AgAsO$_{3}$ [C2/m, monoclinic] by HISS -> computed band gap 3.0 eV
ZnGaAlS$_{3}$O [P1, triclinic] by HSE06 -> computed band gap 3.3 eV
LaLu$_{3}$N$_{2}$Se$_{2}$F$_{2}$ [Cm, monoclinic] by HSE06 -> computed band gap 2.5 eV
orthorhombic antiperovskite Sr$_{3}$SiO, (001) biaxial strain, ε = -2.4% by HSE06 -> computed band gap 0.7 eV [lab value: unstrained Sr3SiO (Pnma): band gap 0.84 eV (powder, diffuse reflectance)]
LuCo$_{4}$Au [F$\bar{4}$3m, cubic] by HSE06 -> computed band gap 0.0 eV
Zn$_{2}$BiSbO$_{6}$ [R$\bar{3}$, rhombohedral] by vdW-DF-cx -> computed band gap 2.2 eV
CoNi$_{2}$Ga [P4/mmm, tetragonal], -3% [001] uniaxial strain, lateral dimensions fixed by r2SCAN+rVV10 -> computed band gap 0.0 eV
TaMoTe$_{4}$ [Pmn2$_{1}$, orthorhombic] by HSE06 -> computed band gap 0.0 eV
NbWMo2C2 [P21], (001) surface, 6.1 Å film by r2SCAN+D3(BJ) -> computed band gap 0.0 eV
Si$_{11}$As$_{4}$ [P$\bar{3}$m1, trigonal] by r2SCAN -> computed band gap 0.7 eV
AgCu$_{2}$TaTe$_{2}$Se$_{2}$ [Cmm2, orthorhombic] by an optimally tuned hybrid with spin-orbit coupling -> computed band gap 2.0 eV
orthorhombic CuGeO3 [Pmma], -0.5% uniaxial strain along [010] by PBEsol+D3(BJ) (remark: not the ground state) -> computed band gap 0.0 eV [lab value: unstrained CuGeO3 (orthorhombic chain germanate, Pmma): band gap 3.5 eV (optical absorption)]
Pd$_{4}$Ge [Cmmm, orthorhombic] by r2SCAN+rVV10 -> computed band gap 0.0 eV
AcTcO$_{4}$Br [C2/m, monoclinic] by HSE06 -> computed band gap 1.9 eV
BaSr(CN$_{2}$)I$_{2}$ [Cm, monoclinic] by r2SCAN+rVV10 -> computed band gap 4.0 eV
C11H18N2O3S2 [P-1] by HSE06 -> computed band gap 4.1 eV
MgBeZn$_{4}$S$_{6}$ [Cm, monoclinic], -1% [100] uniaxial strain by evGW0@r2SCAN -> computed band gap 4.4 eV
Zr$_{3}$SnO$_{8}$ [P$\bar{4}$3m, cubic] by HSE06 -> computed band gap 5.8 eV
BaCr2O5 [Pmmn], +4.5% uniaxial strain along [001] by HISS -> computed band gap 3.8 eV
RaTa$_{6}$O$_{16}$ [Amm2, orthorhombic] by HSE06 -> computed band gap 3.7 eV
SrSeO4 [I41/a] by HSE06 -> computed band gap 5.9 eV
dimolybdenum carbide (Mo$_{2}$C) [P$\bar{3}$m1, trigonal] by HSE06 -> computed band gap 0.0 eV [lab value: Mo2C (phase not stated): band gap 0 eV (a metal, no gap)]
Zr$_{6}$CO$_{8}$Se$_{2}$ [P$\bar{3}$m1, trigonal] by r2SCAN+rVV10 -> computed band gap 0.9 eV
cubic aluminum phosphide by GLLB-SC -> computed band gap 2.8 eV [lab value: band gap 2.41 eV (zincblende, 298 K, indirect)]